Calculated properties

formula; space group; system; method; calculated E_g [eV]; experimental value
ZnMoO4 (zinc molybdenum oxide); C2/c, #15; -; HSE06; 4.08; ZnMoO4 (P2/c): band gap 3.17 eV (powder, diffuse reflectance)
C9H4S4; C2/c; -; r2SCAN+rVV10; 2.11; -
V3OF11; Pc, #7; -; HSE06; 3.67; -
Sr2Fe(CN)2; Ibam, #72; -; HSE06; 1.46; -
MgZn3STe3; Pm, #6; -; PBEsol+D3(BJ); 0.54; -
CdInBiSe; R3m; -; HSE12s; 0.00; -
GaAlN2; R3m, #160; biaxially strained by +2% in the (0001) plane; HLE17; 2.99; -
ZrTiPt2Si2; P-4m2; -2.4% biaxial strain in the (100) plane, other dimensions held; LDA; 0.93; -
CoPtCu10; C2/m, #12; at a pressure of 1.5 GPa; WC; 0.00; -
K2AsS3; C2/m, #12; -; HSE06; 3.03; -
Cu2InAlSe3S; P1, #1; -; HSE06; 1.60; -
K3Ce2HgS6; C2/m, #12; -; HSE06; 0.53; -